Calculated properties

Task: estimate the PBE result for Li3In2 (R-3m).
Answer: mean atomic volume 19.1 Å³ per atom
Measurements on Li3In2 (R-3m) find a volume of 19.18 Å³/atom (diffraction).

Q: What does r2SCAN give for V2AlB2 (Cmmm) (spin-restricted)?
A: The mean atomic volume is 10.2 Å³ per atom.

Task: estimate the r2SCAN result for CuScS2 (P3m1).
Answer: mean atomic volume 18.2 Å³ per atom
Measurements on it find a volume of 18.40 Å³/atom (diffraction).

Q: What does PBEsol give for InGaP2 (P4/mmm)?
A: The mean atomic volume is 18.6 Å³ per atom.

Task: estimate the PBEsol result for YNiSi2 (Cmcm).
Answer: mean atomic volume 15.8 Å³ per atom

Task: estimate the r2SCAN+rVV10 result for RbLuMg3Se5 (P63mc).
Answer: mean atomic volume 27.4 Å³ per atom

Q: What does MS2 give for B2 NiAl (Pm-3m)?
A: The mean atomic volume is 11.7 Å³ per atom.
When it is measured, the volume is 11.96 Å³/atom (diffraction).

Task: estimate the MACE-MPA-0 (machine-learned potential) result for PtRhCu6 (P-6m2).
Answer: mean atomic volume 12.8 Å³ per atom

Task: estimate the PET-MAD-S 1.6 (machine-learned potential) result for hcp rhenium (P63/mmc) (pressure: 2.5 GPa).
Answer: mean atomic volume 14.6 Å³ per atom
Measurements on Re (P63/mmc) at ambient pressure find a volume of 14.71 Å³/atom (diffraction).

Task: estimate the r2SCAN result for LuMg2SbO6 (R3).
Answer: mean atomic volume 11.5 Å³ per atom

Q: What does GFN1-xTB (tight binding) give for GaAl2P2As (P3m1) ((0001) in-plane biaxial strain of +1%)?
A: The mean atomic volume is 22.2 Å³ per atom.

Task: estimate the r2SCAN result for Pt (Fm-3m) (-1.2% biaxial strain in the (001) plane).
Answer: mean atomic volume 15.2 Å³ per atom
As measured, unstrained Pt (Fm-3m) has a volume of 15.08 Å³/atom (diffraction).

Q: What does PBEsol give for LiPtGaAl (F-43m)?
A: The mean atomic volume is 13.8 Å³ per atom.

Q: What does r2SCAN give for Hf2Ti2Ag3 (I4/mmm)?
A: The mean atomic volume is 18.6 Å³ per atom.

Q: What does PBEsol give for L10 titanium aluminide?
A: The mean atomic volume is 15.8 Å³ per atom.

Task: estimate the r2SCAN result for Na6O(SO4)S (F-43m).
Answer: mean atomic volume 15.9 Å³ per atom

Q: What does PBE give for Rb2AgVSe4 (Fddd)?
A: The mean atomic volume is 32.8 Å³ per atom.
When it is measured, the volume is 30.71 Å³/atom (diffraction).

Task: estimate the r2SCAN+rVV10 result for ZrNbSe4 (P2/m).
Answer: mean atomic volume 23.6 Å³ per atom

Task: estimate the r2SCAN result for KBa4Nb3O12 (Im-3m) (spin-restricted).
Answer: mean atomic volume 15.1 Å³ per atom

Q: What does PBE give for YRu2Ge2 (I4/mmm)?
A: The mean atomic volume is 18.0 Å³ per atom.
Measurements on it find a volume of 17.56 Å³/atom (diffraction).

Task: estimate the r2SCAN result for LiScAuSi2 (I-4m2).
Answer: mean atomic volume 16.1 Å³ per atom

Task: estimate the PET-MAD-S 1.6 (machine-learned potential) result for rock salt lithium fluoride (pressure: 1.5 GPa).
Answer: mean atomic volume 7.9 Å³ per atom
In the lab, LiF (Fm-3m) at ambient pressure shows a volume of 8.17 Å³/atom (diffraction).

Task: estimate the r2SCAN result for Li2Be3Si (R-3m).
Answer: mean atomic volume 11.1 Å³ per atom

Q: What does r2SCAN give for U2TiTaN6 (C2/m)?
A: The mean atomic volume is 11.6 Å³ per atom.

Q: What does r2SCAN+U give for γ-Na2UF6?
A: The mean atomic volume is 13.9 Å³ per atom.
In experiments on Na2UF6 (P3), the volume is 13.01 Å³/atom (diffraction).

Task: estimate the r2SCAN result for Li4Be3Si2 (P-6m2).
Answer: mean atomic volume 12.4 Å³ per atom

Task: estimate the r2SCAN result for orthorhombic calcium silicon nitride.
Answer: mean atomic volume 12.1 Å³ per atom
Experiment gives CaSiN2 (Pbca) a volume of 12.11 Å³/atom (150 K, diffraction).

Task: estimate the optB86b-vdW result for Na5Bi4Te (Pmmm).
Answer: mean atomic volume 30.3 Å³ per atom

Q: What does r2SCAN give for CeAsS (P4/nmm)?
A: The mean atomic volume is 22.5 Å³ per atom.

Task: estimate the r2SCAN result for CaBeAl2Si (I4mm).
Answer: mean atomic volume 17.3 Å³ per atom

Q: What does PBE+D3(BJ) give for AlBAsSb (R3m) ((0001) in-plane biaxial strain of +1.5%)?
A: The mean atomic volume is 21.4 Å³ per atom.

Q: What does r2SCAN+U give for Fe2W2O9 (I4/m)?
A: The mean atomic volume is 22.1 Å³ per atom.